zinc-blende ZnSe in F-43m (-2.4% biaxial strain in the (001) plane) was studied in PBEsol on HSE06 bands + spin-orbit coupling, where its directionally averaged electron mobility at 300 K equals 832.6 cm²/(V s), its μn (∥ strain plane, avg., 300 K) equals 834.0 cm²/(V s), its 300 K electron mobility, perpendicular to the plane of strain equals 830.0 cm²/(V s), its Tr(μh)/3 at T = 300 K equals 117.0 cm²/(V s), its μh (strain-plane average, 300 K) equals 131.4 cm²/(V s) and its μh (300 K, perpendicular to the strained plane) equals 87.97 cm²/(V s). Experiment gives unstrained ZnSe (zincblende, F-43m) an electron mobility of 530 cm²/(V s) (298 K) and a hole mobility of 28 cm²/(V s) (300 K, intrinsic).
magnesium silicide (Mg2Si) in Fm-3m, cubic (-0.8% uniaxial strain along [111]) was studied in PBEsol on HSE06 bands + spin-orbit coupling, where its directionally averaged electron mobility at 300 K equals 513.5 cm²/(V s), its electron mobility along the stress direction at 300 K equals 411.9 cm²/(V s), its μn (⊥ stress, avg., 300 K) equals 564.2 cm²/(V s), its Tr(μh)/3 at T = 300 K equals 185.1 cm²/(V s), its hole mobility parallel to the applied stress at 300 K equals 346.4 cm²/(V s) and its 300 K mobility of holes averaged over directions perpendicular to the stress equals 104.5 cm²/(V s). Experimentally, unstrained Mg2Si (Fm-3m) has an electron mobility of 405 cm²/(V s) (300 K, Hall mobility) and a hole mobility of 65 cm²/(V s) (300 K, Hall mobility).